Simulation summary

Crystal, Symmetry, System, experiment, Method, Remark, Result
half-Heusler MnNiSb, F-43m, -, saturation moment per atom 1.31 μB (cubic), LAK, -, total magnetic moment per atom 1.37 μB per atom
PdAcErSe3, P21/m, -, -, r²SCAN+rVV10, -, electron density-of-states effective mass 0.69 m_0; N_C (300 K) 1.5e+19 cm⁻³; gap to the next-higher conduction band 0.27 eV; hole mass 0.74 m_0; density-of-states mass m_d* for holes 0.90 m_0; hole effective density of states (Nv) at 300 K 2.2e+19 cm⁻³
AlY2Ca, Immm, -, -, r2SCAN meta-GGA, -, "color coordinate L* 76; CIELAB a* (+ red, − green) 3; CIELAB b* -5; C* 6"
BaAs2, Pc, "Sn on As's site, site 2a at 0.9 0.35 0.71", -, r²SCAN+rVV10 with HSE06 band edges, -, unpaired electron count at charge 0 1; unpaired electron count at charge -1 0.00
Hf4GaN3, P63/mmc, -, -, r2SCAN meta-GGA, -, "Drude plasma frequency calculated with r2SCAN 3.30 eV; r2SCAN resistivity of a square wire of width 8 nm at 300 K 53.9 μΩ-cm; ρ_ph(77 K) from Ziman's resistivity formula 4.76 μΩ-cm; Drude relaxation time at 300 K (r2SCAN) 12.2 fs; r2SCAN relative temperature coefficient of the electron-phonon resistivity, d(ln ρ)/dT, at 300 K 0.414 % per K; resistivity anisotropy ρ_max/ρ_min (r2SCAN) 1.11"
alpha-uranium oxytetrafluoride, -, holes in the valence band, -, r²SCAN + spin-orbit coupling, "The holes are so heavy that they may hop rather than move in bands, which the calculation assumes", largest ratio of power factor to scattering time at 300 K 3.5 ×10¹⁰ W/(m K² s); largest ratio of power factor to scattering time at 600 K 3.6 ×10¹⁰ W/(m K² s); largest ratio of power factor to scattering time at 900 K 3.4 ×10¹⁰ W/(m K² s)
AlHg2AgSe4, I-42m, -, -, HSE06 + spin-orbit coupling, -, undoped conductivity σ divided by scattering time τ at 600 K 0.00069 ×10¹⁸ per Ω m s; undoped conductivity σ divided by scattering time τ at 900 K 0.027 ×10¹⁸ per Ω m s
HoB12, Fm-3m, "(001) surface, 3.7 Å film", -, r2SCAN meta-GGA, doubtful, density of electronic states g(E) within roughly 0.2 eV on either side of the Fermi level 0.618 states/eV per atom; DOS spin polarization near E_F -50.08 %
Mo2TaO8, Cm, "V_{O} (q = 0) center, Wyckoff 2a, (x, y, z) = (0.67, 0, 0.46), O-rich chemical potentials", -, r²SCAN+U, -, formation energy 3.37 eV
MoZn3O6, R3, biaxially strained by -2% in the (0001) plane, -, DFT (PBEsol), -, lowest zone-centre optic mode frequency (negative when imaginary) 60.60 1/cm; one-third of the trace of the high-frequency dielectric tensor 6.521; n_∞ (orientational average) 2.554; optical anisotropy Δn (n_e − n_o) -0.059
Sc10Ge6C (10-11) surface, P-31m, "top layer Ge, then Sc and Sc", -, r2SCAN meta-GGA, -, work function φ 4.06 eV
PoTe, Fm-3m, -, -, r²SCAN+rVV10, -, ΔH_f 0.02 eV atom⁻¹
Ta2MgS4, Imm2, holes in the valence band, -, r²SCAN + spin-orbit coupling, "The undoped crystal's own electrons and holes change the coefficient by 10 μV/K or more up to 10¹⁸ per cm³ at 300 K, up to 10¹⁹ at 600 K and up to 10²⁰ at 900 K, and the second set's often at heavier doping and lower temperature too. Those values, of which some even have their sign reversed, hang on the gap, and on giving electrons and holes the same relaxation time. r2SCAN usually makes a gap too narrow. HSE06 gives these bands a gap of 0.48 eV", Seebeck coefficient at 900 K and a carrier concentration of 1e+18 cm⁻³ -49 μV/K; Seebeck coefficient at 900 K and a carrier concentration of 1e+19 cm⁻³ 8 μV/K; Seebeck coefficient at 900 K and a carrier concentration of 1e+20 cm⁻³ 183 μV/K; Seebeck coefficient at 900 K and a carrier concentration of 1e+21 cm⁻³ 89 μV/K
D022 vanadium trialuminide, -, -, -, r2SCAN meta-GGA, -, lowest zone-centre optic mode frequency (negative when imaginary) 228.8 1/cm
praseodymium arsenide (PrAs), Fm-3m, -, density 6.606 g/cm³ (NaCl type), r²SCAN+rVV10, -, theoretical density 6.42 g cm⁻³; signed distance to the hull of all other phases (positive above) -269 meV per atom; density of states at the Fermi energy 0.09 per eV per atom
ZnMgBa, P21/c, -, -, r2SCAN meta-GGA, -, "color coordinate L* 82; CIELAB a* (+ red, − green) 4; CIELAB b* 2; C* 5"
Pt5NiSe12, C2/m, -, -, r²SCAN+rVV10, -, stiffness matrix element C46 -6.0 GPa
YSbS3, Pnma, -, -, r2SCAN meta-GGA, -, theoretical density 4.33 g cm⁻³; signed distance to the hull of all other phases (positive above) 57 meV per atom; atomization energy per atom 4.40 eV atom⁻¹
TiTaMn4, P-3m1, -, -, SevenNet-0 (machine-learned potential), -, ΔH_f -0.31 eV atom⁻¹
Ga3AgCa3, C2/m, -, -, r2SCAN meta-GGA, -, bandwidth of hyperbolic dispersion 0.00 eV; average interband contribution to Im(ε) in the 800–2500 nm range 30
FeLa6Ge2, P-62m, -, -, r2SCAN meta-GGA, -, stiffness matrix element C11 83.2 GPa; stiffness matrix element C12 34.0 GPa; stiffness matrix element C13 29.3 GPa; stiffness matrix element C33 79.9 GPa; stiffness matrix element C44 30.9 GPa
CaAl2S4, I422, -, -, r2SCAN meta-GGA, -, Debye temperature Θ_D from the average sound velocity 385.5 K
Bi2O3, R-3c, -, Bi2O3 (P-421c): volume 16.88 Å³/atom (diffraction), optPBE-vdW, -, cell volume per atom 16.8 Å^3/atom
Cu2HfSSe2, C2/m, -, -, BEEF-vdW, doubtful, direction-averaged hole mass m_h (harmonic mean) 0.860 m_0